* ScIrGa2 in P21/m: r²SCAN bare intraband plasma frequency ħω_p 4.85 eV, minimum unscreened ħω_p over polarizations 4.45 eV, lowest volume plasmon energy Ep 16.23 eV, LSPR quality factor −ε′/ε″ (λ = 633 nm) 0.27, solar absorptance of an opaque sample 42 %, visible transmittance T_vis at a film thickness of 10 nm 32 %
* Pt8ZnB2 in C2/m: r²SCAN cell volume per atom 13.9 Å³ per atom
* CeZn3 in Pnma: r²SCAN Ce 5d PDOS at EF (states/eV/Ce atom) 1.15, Ce 4f PDOS at EF (states/eV/Ce atom) 1.48, Zn 3d PDOS at EF (states/eV/Zn atom) 0.011
* Cu5O2(PO4)2 in P-1, (001) surface: r²SCAN r2SCAN energy change on adsorption of H2 without dissociation -0.12 eV
* Mg3Ag2Au2 in C2/m: r²SCAN bare intraband plasma frequency ħω_p 7.92 eV, minimum unscreened ħω_p over polarizations 7.63 eV, lowest volume plasmon energy Ep 7.84 eV, LSPR quality factor −ε′/ε″ (λ = 633 nm) 1.2, solar absorptance of an opaque sample 17 %, visible transmittance T_vis at a film thickness of 10 nm 28 %
* Sr2CoN in P4/mmm: r²SCAN+rVV10 plasma frequency ωp 1.72 eV, Fermi velocity vF (rms) 2.35 ×10⁵ m/s, bulk resistivity × electron mean free path 41.1 ×10⁻¹⁶ Ω m², lowest free-carrier plasma energy 1.60 eV, ωp,max 1.78 eV, ρλ product along the best axis 38.1 ×10⁻¹⁶ Ω m²
* ZrSi4C5 in P3m1: r²SCAN conduction-band effective mass 0.70 m_0
* TiNiRhPt in Pmmm: r²SCAN DOS at the Fermi level 0.36 per eV per atom
* Zr4AlC2 in Cmcm, Be(i): r²SCAN interstitial beryllium binding energy -1.30 eV, lattice volume expansion due to a single beryllium interstitial 6.3 Å3, total magnetic moment of the cell with one extra Be atom relative to the pristine cell 0.00 Bohr magnetons
* Fr2NiMnF6 in R3m: r²SCAN+U cell volume per atom 17.3 Å³ per atom
* O60Ga40 glass, Nb(Ga), mean over sites: HSE06 (remark: this method failed its lab check; a learned potential made the glass; only 2 of 6 sites gave a value) U_eff = E(q+1) + E(q−1) − 2E(q) at q = 0 0.79 eV
* Ti2NbGe3 in P-6m2: MACE-MPA-0 (machine-learned potential) lowest zone-center optical phonon frequency (negative if imaginary) 72.09 1/cm
* Rb3Sr2PaTe6 in C2/m: r²SCAN+rVV10 Te 5s-band center vs. VBM (occupied states) -9.38 eV, electron occupation of the 5p subshell per tellurium atom 4.9, Te 5p-band center vs. VBM (occupied states) -0.98 eV
* Hf2TaRu in P4/mmm: r²SCAN unit-cell edge length a 3.220 angstrom, c-axis lattice parameter 7.099 angstrom, crystallographic density Dx 14.42 g/cm^3, mean nearest-neighbour (NN) spacing 2.840 angstrom, min. internuclear distance 2.791 angstrom
* P41212 SiO2(100) on P21/m Zn3Mo2O9(001), fit 3: r²SCAN+rVV10 shortest interfacial contact distance 1.59 angstrom
* Co3CrSe4 in P-43m: r²SCAN+U and HSE06 largest longitudinal component of the piezoelectric stress tensor in any direction 1.00 C/m2, longitudinal piezoelectric d constant maximised over direction 22.0 pC/N, largest shear piezoelectric strain coefficient 33.9 pC/N, magnitude of the hydrostatic piezoelectric coefficient dh 16.2 pC/N, longitudinal g_max 122 mV m/N, (k_t²)_max 10.9 %
* half-Heusler ThNiSn, negative charge carriers (e⁻): r²SCAN + SOC (remark: The undoped crystal's own electrons and holes change the coefficient by 10 μV/K or more up to 10¹⁹ per cm³ at 300 K, up to 10²⁰ at 600 K and up to 10²⁰ at 900 K, and the second set's often at heavier doping and lower temperature too. Those values hang on the gap, and on giving electrons and holes the same relaxation time. HSE06 gives these bands a gap of 0.20 eV) thermoelectric power at 300 K and a carrier density of 1e+18 cm⁻³ -128 μV K⁻¹, thermoelectric power at 300 K and a carrier density of 1e+19 cm⁻³ -332 μV K⁻¹, thermoelectric power at 300 K and a carrier density of 1e+20 cm⁻³ -178 μV K⁻¹, thermoelectric power at 300 K and a carrier density of 1e+21 cm⁻³ -53 μV K⁻¹
* Sr2Pd4InSn in P-3m1: r²SCAN DOS at the Fermi level 0.47 per eV per atom
* ordered TiVGe0.5Si0.5 in P4mm, Nb(V), 1 in 8: LDA (remark: doubtful: it includes the strain energy of another functional's geometry) ΔE_sub 0.36 eV
* MgZnSe2 in Cm: r²SCAN+rVV10 and r²SCAN elastic constant C44 26.3 GPa, elastic constant C55 23.5 GPa, elastic constant C66 15.9 GPa, elastic constant C15 3.0 GPa, elastic constant C25 7.3 GPa, elastic constant C35 -9.7 GPa
* tetragonal CuAl2(110) on a SiO2(101) (I-42d) substrate: r²SCAN+rVV10 with HSE06 band edges (remark: this method failed a lab check: a barrier's change between two metals on one substrate) n-type Schottky barrier height 2.50 eV, p-type Schottky barrier height 5.32 eV
* V(110) on ZrO2(210) (polar orthorhombic hafnia structure): r²SCAN+rVV10 (remark: this method failed a lab check: a work of adhesion's change between two substrates) work of separation 2.17 J m-2, work of adhesion (limited to the metal's work of cohesion) 2.17 J m-2, equilibrium wetting angle θeq 105 degrees
* Sr2SnGe2 in P2/m: vdW-DF3-opt2 cell volume per atom 27.6 Å³ per atom
* HoB2 in P6/mmm: AM05 cell volume per atom 11.6 Å³ per atom [observed: volume 11.85 Å³/atom (diffraction)]
* Na2MgGeBr6 in R3: r²SCAN+rVV10 effective mass of holes in the a–b plane 6.5 m_0, effective hole mass along the crystallographic c axis 4.0 m_0
* ordered Sr0.5Ca0.5SnO3 in Pmn2_1: r²SCAN max. thickness-shear k² 0.5 %, largest effective e31 of a substrate-clamped film 0.26 C/m2, max. energy harvesting FoM 0.52 GPa
* BiInSn2S5 in Cmc2_1: r²SCAN + SOC SOC-induced valence-band spin splitting 22 meV, spin splitting ΔCB 100 meV, conduction-band spin-splitting constant α 1.1 eV Å
* Ba2ZrGeO6 in Fm-3m: r²SCAN E_above_hull 32 meV per atom, cohesive energy per atom 6.09 eV atom⁻¹, crystallographic density Dx 6.71 g/cm^3
* ScTa2In3 in Cmmm: PET-MAD-S 1.6 (machine-learned potential) (remark: without LO-TO splitting) maximum zone-center phonon frequency (no LO-TO splitting) 235 1/cm
* Sr3Ga2As4 in C2/c: r²SCAN+rVV10 u_rms(Sr) along a at 298 K 0.105 angstrom, u_rms(Sr) along b at 298 K 0.098 angstrom, u_rms of Sr along c at 298 K 0.127 angstrom, u_rms(Ga) along a at 298 K 0.097 angstrom, u_rms(Ga) along b at 298 K 0.092 angstrom, u_rms of Ga along c at 298 K 0.098 angstrom
* beta-TeO3, F(O): HSE06 (remark: further charges may be stable) (0/+) CTL above the VBM 2.89 eV, (0/+) CTL below the CBM 0.04 eV
* MoPt2-type VPt2 in Immm, -2.25% biaxial strain in the (010) plane: SG4 DOS within ~0.2 eV of EF 0.634 states/eV per atom, avg. Fermi velocity vF 5.095 10⁵ m/s, E(ε) − E(0) 17.80 meV per atom, mean in-plane stress σ∥ (positive = tensile) -9.247 GPa